Calculated properties

- O2Si (space group P21/c, No. 14), -2.25% (100) biaxial strain, out-of-plane dimension fixed: r2SCAN (remark: without LO-TO splitting) highest Γ-point phonon frequency 1274 cm⁻¹; vs measured: unstrained O2Si (P42/mnm): highest zone-centre phonon = 966.2 cm⁻¹ (Raman)
- ZrOHI (space group R-3m), at 4 GPa: rVV10 (remark: without LO-TO splitting) highest Γ-point phonon frequency 1254 cm⁻¹
- ordered ZnS0.4Se0.6 (space group Imm2, No. 44), [010] axis strained uniaxially by -1.2%: PBEsol (remark: without LO-TO splitting) highest Γ-point phonon frequency 329 cm⁻¹
- Sc2FeCuCo4C2 (space group I4/mmm), at 8 GPa: r2SCAN (remark: without LO-TO splitting) highest Γ-point phonon frequency 743 cm⁻¹
- ordered InAs0.8Sb0.2 (space group I-4, No. 82): GFN1-xTB (tight binding) (remark: without LO-TO splitting) highest Γ-point phonon frequency 227 cm⁻¹
- BaCoP2Pt (space group I-4m2, No. 119): SevenNet-l3i5 (machine-learned potential) (remark: without LO-TO splitting) highest Γ-point phonon frequency 319 cm⁻¹
- Pd5Sn7 (space group I4mm, No. 107): r2SCAN (remark: without LO-TO splitting) highest Γ-point phonon frequency 199 cm⁻¹
- TaSnSe2 (space group P-6m2): PBEsol (remark: without LO-TO splitting) highest Γ-point phonon frequency 282 cm⁻¹
- beta-CaO6P2: r2SCAN (remark: without LO-TO splitting) highest Γ-point phonon frequency 1313 cm⁻¹
- In2AlBAs4 (space group Amm2), at 3 GPa: r2SCAN (remark: without LO-TO splitting) highest Γ-point phonon frequency 546 cm⁻¹
- Bi3O3(AsO4) (space group R3m): r2SCAN (remark: without LO-TO splitting) highest Γ-point phonon frequency 773 cm⁻¹
- ordered Sn0.6Ge0.4S2 (space group P-3m1, No. 164): rVV10 (remark: without LO-TO splitting) highest Γ-point phonon frequency 348 cm⁻¹
- Pd2W (space group Immm, No. 71), biaxially strained by +1% in the (001) plane: HSEsol (remark: without LO-TO splitting) highest Γ-point phonon frequency 236 cm⁻¹
- Fe2O9PbSr3 (space group P-3m1, No. 164): PET-OMat-S (machine-learned potential) (remark: without LO-TO splitting) highest Γ-point phonon frequency 669 cm⁻¹
- SSeTe2Zr2 (space group P3m1, No. 156), [11-20] axis strained uniaxially by +1%: r²SCAN+D3(BJ) (remark: without LO-TO splitting) highest Γ-point phonon frequency 288 cm⁻¹
- Rh3Si2Sm (space group P6/mmm, No. 191): r2SCAN (remark: has imaginary modes; without LO-TO splitting) highest Γ-point phonon frequency 415 cm⁻¹
- VRuCoSi3 (space group R3m), -1% biaxial strain in the (0001) plane: SevenNet-0 (machine-learned potential) (remark: without LO-TO splitting) highest Γ-point phonon frequency 315 cm⁻¹
- InAsO4·H2O (space group P-1): r2SCAN (remark: without LO-TO splitting) highest Γ-point phonon frequency 3385 cm⁻¹
- C12H4F4Cl2O2 (space group P-1, No. 2): PET-OMat-S+D3(BJ) (machine-learned potential) (remark: doubtful: it relaxed to a cell whose proportions differ from the given one's by over 8%; without LO-TO splitting) highest Γ-point phonon frequency 3140 cm⁻¹
- AuBi3Ca6Cu2 (space group Immm, No. 71): r2SCAN (remark: without LO-TO splitting) highest Γ-point phonon frequency 192 cm⁻¹
- I6O18PtRb2 (space group R-3, No. 148): r2SCAN (remark: without LO-TO splitting) highest Γ-point phonon frequency 817 cm⁻¹
- AlPtTa (space group Imma, No. 74): HSE06 (remark: without LO-TO splitting) highest Γ-point phonon frequency 518 cm⁻¹
- wolframite-type MoNiO4 (space group P2/c, No. 13): r2SCAN (remark: not the ground state; without LO-TO splitting) highest Γ-point phonon frequency 840 cm⁻¹; vs measured: highest zone-centre phonon = 852 cm⁻¹ (polycrystal, 295 K, Raman spectroscopy)
- Gd3Al5O12 (space group Ia-3d): r2SCAN (remark: without LO-TO splitting) highest Γ-point phonon frequency 850 cm⁻¹